First-principles data

* tetragonal Mg2SrBaSi2 in No. 99: DFT-r2SCAN formation energy relative to the convex hull 9 meV per atom, cohesion energy 3.23 eV per atom, DOS at EF 0.06 per eV per atom, unenhanced Sommerfeld coefficient γ 0.84 mJ/(mol K²), density 3.35 g cm⁻³
* tetragonal Ni2LaGe2 in No. 139: DFT-r2SCAN formation energy relative to the convex hull 0.0 meV per atom, cohesion energy 4.90 eV per atom, DOS at EF 0.79 per eV per atom, unenhanced Sommerfeld coefficient γ 9.35 mJ/(mol K²), density 7.70 g cm⁻³; vs observed: Sommerfeld coefficient 12.4 mJ/(mol K²) (from 2.93 to 6.41 K, from the heat capacity, on a polycrystal)
* tetragonal FeMnLaSi2 in No. 119: DFT-r2SCAN formation energy relative to the convex hull 24 meV per atom, cohesion energy 4.78 eV per atom, DOS at EF 0.20 per eV per atom, unenhanced Sommerfeld coefficient γ 2.35 mJ/(mol K²), density 5.74 g cm⁻³
* orthorhombic Rh2TiHf in No. 63: DFT-r2SCAN formation energy relative to the convex hull 67 meV per atom, cohesion energy 6.31 eV per atom, DOS at EF 0.76 per eV per atom, unenhanced Sommerfeld coefficient γ 7.16 mJ/(mol K²), density 11.16 g cm⁻³, ΔHf (incl. SOC) -0.828 eV per atom